{"compound": "SrKCsI4", "space_group": "I4mm", "method": "r2SCAN+rVV10", "volume per atom [Å3/atom]": 52.4}
{"compound": "MgBaRb2Cl6", "space_group": "P21/c", "method": "r2SCAN+rVV10", "volume per atom [Å3/atom]": 30.4}
{"compound": "ThSc8Ca3O16", "space_group": "P21", "system": "no spin", "method": "DFT (r2SCAN)", "volume per atom [Å3/atom]": 11.9}
{"compound": "Al5Ag", "space_group": "P4/mmm", "method": "DFT-PBEsol", "volume per atom [Å3/atom]": 16.2}
{"compound": "HgPF6I", "space_group": "P1", "method": "r2SCAN+rVV10", "volume per atom [Å3/atom]": 16.9}
{"compound": "Pt2Pd2Ni5", "space_group": "C2/m", "method": "DFT (r2SCAN)", "volume per atom [Å3/atom]": 12.8}
{"compound": "IrCoTi2Ge2", "space_group": "Pmc21", "method": "mBEEF", "volume per atom [Å3/atom]": 14.1}
{"compound": "Ni3CoTi4", "space_group": "P-1", "system": "P-1 order with 38% unlike pairs", "method": "EAM (force field)", "remark": "doubtful: it relaxed to a cell whose proportions differ from the given one's by over 8%", "volume per atom [Å3/atom]": 14.2}
{"compound": "GaAlNAs", "space_group": "Pmm2", "system": "Pmm2 order with 44% unlike pairs", "method": "DFT (r2SCAN)", "volume per atom [Å3/atom]": 16.1}
{"compound": "AlAg2NaF6", "space_group": "Fm-3m", "system": "at 4.5 GPa", "method": "hybrid DFT (HSE06)", "volume per atom [Å3/atom]": 12.0}
{"compound": "LiGeBO4", "space_group": "I-4", "method": "DFT (r2SCAN)", "volume per atom [Å3/atom]": 10.0, "experimental value": "volume = 9.99 Å³/atom (diffraction)"}
{"compound": "NbAg2Cu", "space_group": "P4/mmm", "method": "DFT-PBEsol", "volume per atom [Å3/atom]": 16.0}
{"compound": "C38H32F2N2Si2", "space_group": "P-1", "method": "r2SCAN+rVV10", "volume per atom [Å3/atom]": 9.6}
{"compound": "SnAuAgBaSe4", "space_group": "C2", "method": "DFT-PBEsol", "volume per atom [Å3/atom]": 27.8}
{"compound": "Ti3MoAl2", "space_group": "P4/mmm", "system": "at 4 GPa", "method": "LAK", "volume per atom [Å3/atom]": 16.1}
{"compound": "Mg3BeTe4", "space_group": "Cm", "system": "-1% uniaxial strain along [010]", "method": "SCAN+rVV10", "volume per atom [Å3/atom]": 30.2}
{"compound": "Co4Ag3", "space_group": "R-3m", "system": "+0.75% uniaxial strain along [11-20]", "method": "EAM (force field)", "volume per atom [Å3/atom]": 13.9}
{"compound": "Ga0.267Mn0.733Ni", "space_group": "Pm-3m", "system": "random-alloy phase", "method": "DFT (r2SCAN)", "remark": "The cell didn't keep the structure that is given, since it was strained by 5%, so its values are those of a distorted form", "volume per atom [Å3/atom]": 12.2}
{"compound": "Ag2Ga2S3Te", "space_group": "C2", "method": "hybrid DFT (HSE06)", "volume per atom [Å3/atom]": 23.8}
{"compound": "Zn5S4Te", "space_group": "R3m", "method": "Stillinger-Weber (force field)", "volume per atom [Å3/atom]": 21.8}
{"compound": "Au4LaGe", "space_group": "Cmcm", "method": "DFT (r2SCAN)", "volume per atom [Å3/atom]": 20.7}
{"compound": "spinel V2LiO4", "method": "DFT (r2SCAN)", "volume per atom [Å3/atom]": 9.9, "experimental value": "volume = 10.00 Å³/atom (295 K, diffraction)"}
{"compound": "Ba6N3I2Cl", "space_group": "P-3m1", "method": "r2SCAN+rVV10", "volume per atom [Å3/atom]": 29.9}
{"compound": "Rh2Mn2Ca2AsP3", "space_group": "C2", "method": "DFT-PBEsol", "remark": "doubtful: it relaxed to a cell whose proportions differ from the given one's by over 8%", "volume per atom [Å3/atom]": 15.5}